DFT results

[r2SCAN+rVV10 shifted to the HSE06 gap] C14H18Cu2N2O14 [P-1]: n∞ = 1.68, high-frequency dielectric constant = 2.82, index of refraction n for 589 nm light = 1.71, Δn(λ → ∞) = 0.141, Δn(589 nm) = 0.156, constringence = 33
[RPBE] BiMnO3 [C2/c]: calculated energy gap = 0.00 eV; vs experiment: band gap 0.9 eV (monoclinic distorted perovskite, powder, soft X-ray emission and absorption)
[r2SCAN with HSE06 band edges] Sr7Hf(BO3)6 [R-3], point defect Be_B: zero-phonon line for electron capture in charge state 0 = 4.64 eV, relaxation energy for electron capture in charge state 0 = 1.42 eV, average phonon energy for electron capture in charge state 0 = 64 meV, lower bound on the electron–phonon coupling strength (Huang–Rhys S) for electron capture at defect charge 0 = 22.3, classical ΔEb for nonradiative electron capture at charge 0 = 1.81 eV, PL peak position for radiative electron capture by the 0 charge state = 3.22 eV
[vdW-DF-cx] RbYIn2Br6 [R3], on the lattice of RbYIn2Cl6: hole effective mass (harmonic mean over directions) = 1.064 m₀
[r2SCAN+rVV10] Ba2SrSnSe4 [P2/m]: calculated smallest valence-to-conduction band separation at the same k-point = 2.12 eV, bandgap calculated with spin–orbit coupling (SOC) = 1.93 eV
[r2SCAN+rVV10] C16H18CdN12O2S2 [P-1]: valence-band separation Ev1 − Ev2 = 0.02 eV
[r2SCAN+rVV10] Li2C2O2N8·4H2O [P-1]: electron occupation of the 1s subshell per hydrogen atom = 0.4, occupied H 1s band centre relative to the VBM = -7.08 eV
[r²SCAN] LiAuGa2Te4 [I-4]: r2SCAN-calculated gap in the absence of spin-orbit effects = 1.07 eV
[PET-OMat-S (machine-learned potential)] Ag2HgSnTe4 [I-42m]: formation energy = -0.17 eV atom⁻¹
[r²SCAN] alluaudite-type NaCdIn2(PO4)3: E_hull = 0.0 meV/atom, atomization energy per atom = 4.95 eV atom⁻¹, calculated density = 4.43 g/cm3
[MACE-MPA-0 (machine-learned potential)] HfNbCr4 [F-43m], ε_biax = +3% in the (110) plane, all other strains zero: lowest Γ-point phonon frequency excluding acoustic modes (imaginary reported as negative) = 127.8 cm^-1
[r²SCAN] SmPt2Si2 [P4/nmm], (001)-oriented surface, top layer half a layer of Sm, then Pt and, on the other side, top layer half a layer of Sm, then Si: surface energy averaged over both terminations = 1.83 J/m2, mean surface stress (fxx + fyy)/2 (tension positive) = 0.5 N/m
[r²SCAN] RhGe4 [P3121]: resistivity ρ at 300 K = 120.0 micro-ohm cm
[r²SCAN] RhPdAl2 [P4/mmm]: bare plasma frequency ωpl = 5.61 eV, Fermi velocity vF (rms) = 8.12 ×10⁵ m/s, product of resistivity and mean free path = 13.7 ×10⁻¹⁶ Ω m², ωp,min = 4.71 eV, Drude plasma energy (maximum over directions) = 7.08 eV, ρ0λ along the best axis = 9.40 ×10⁻¹⁶ Ω m²
[PET-OMat-S (machine-learned potential)] Ti3Zn2Ge [P4/mmm]: atomic volume = 15.6 Å^3/atom
[r²SCAN] CaMg2TeO6 [R3], at 600 kelvin: lattice thermal conductivity along the a axis = 3.7 W/(m·K), b-axis lattice thermal conductivity = 3.7 W/(m·K), κL along c = 3.1 W/(m·K)
[r2SCAN+U+rVV10] ZrVO4 [P2/c]: net magnetization = 0.00 Bohr magnetons per atom
[r²SCAN] zinc-blende GaP [F-43m], Cd on Ga's site next to a vacancy of P: metastable (+/2+) level relative to the valence band maximum = 0.16 eV, metastable (0/+) level relative to the valence band maximum = -0.20 eV
[r²SCAN] UVSe3 [Pnma], at 300 kelvin: phonon thermal conductivity (κph) = 1.9 W/(m·K), lattice thermal conductivity κ_pure of isotopically pure material = 1.9 W/(m·K), lattice contribution to the thermal conductivity with 100 nm grains = 1.4 W/(m·K), lattice thermal diffusivity = 1.1 mm²/s, ρc_v = 1.75 MJ/(m³ K), heat-capacity-weighted relative anharmonic linewidth (% of phonon frequency) = 1.5
[r²SCAN] Y4Pt3Zn [Imm2]: formation energy = -1.09 eV atom⁻¹
[r2SCAN+rVV10] CuMgInTe3 [C2221]: bulk modulus B = 47 GPa
[r²SCAN] ordered Sr0.5Ca0.5RuO4 [P-3m1]: n-type DOS effective mass = 7.6 m₀, CB effective density of states at 300 K = 5.2e+20 cm^-3, energy offset of the next same-spin conduction band = 0.03 eV, effective mass (holes) = 9.2 m₀, hole density-of-states effective mass = 14 m₀, valence-band effective DOS at 300 K = 1.3e+21 cm^-3
[r²SCAN] ZnPH [Cc]: nearest-neighbour P–H distance = 1.42 Å, nearest-neighbour Zn–H distance = 2.28 Å
[r2SCAN shifted to the HSE06 gap] Cu10ZnFe4Sn5S20 [I-42m]: calculated E_onset − Eg = 0.05 eV, optical absorption edge at 10 μm⁻¹ (direct transitions only) = 1.92 eV, direct-transition absorption coefficient α(589 nm) = 16 per μm, theoretical maximum power conversion efficiency of a 0.5 μm thick solar cell from direct absorption = 30.8 %
[r2SCAN+SOC] Sc2AlF9 [P-3m1], p-type transport: 600 K Seebeck coefficient when doped to 1e+18 carriers per cubic centimeter = 864 μV/K, 600 K Seebeck coefficient when doped to 1e+19 carriers per cubic centimeter = 666 μV/K, 600 K Seebeck coefficient when doped to 1e+20 carriers per cubic centimeter = 468 μV/K, 600 K Seebeck coefficient when doped to 1e+21 carriers per cubic centimeter = 268 μV/K
[r²SCAN] Sc4C3 [I-43d]: Fröhlich effective mass for holes = 0.20 m₀, me* (Fröhlich model) = 0.35 m₀
[HSE] SrWO4 [P2_1/c]: calculated energy gap = 6.33 eV
[r2SCAN+rVV10 with HSE06 band edges] ordered CdTe0.25Se0.75 [Pmm2], point defect Cr_Cd, Wyckoff site 2h, x = 0.5, y = 0.26, z = 0.54: spectral width of the emission at T = 300 K (e⁻ capture, initial q = +1) = 0.30 eV
[r²SCAN] ordered Hf2In0.5Al0.5 [C2/m]: unscreened free-carrier plasma energy ħω_p = 3.37 eV, minimum principal-axis bare plasma energy ħω_p,min = 2.35 eV, lowest bulk plasmon energy = 15.95 eV, αs (opaque sample) = 44 %, visible transmittance T_vis at a film thickness of 10 nm = 24 %, spectral width of the indefinite-permittivity range = 0.00 eV
[r2SCAN+rVV10] C13H16N2S [P-1]: second-order elastic constant C24 = 0.4 GPa, second-order elastic constant C25 = 1.5 GPa, second-order elastic constant C26 = -2.8 GPa, second-order elastic constant C34 = -0.4 GPa, second-order elastic constant C35 = -1.1 GPa, second-order elastic constant C36 = 0.7 GPa
[r²SCAN] Heusler V3Al: formation energy = -0.28 eV atom⁻¹
[r2SCAN+rVV10] KAg2ScCl6 [R3]: atomic volume = 25.3 Å^3/atom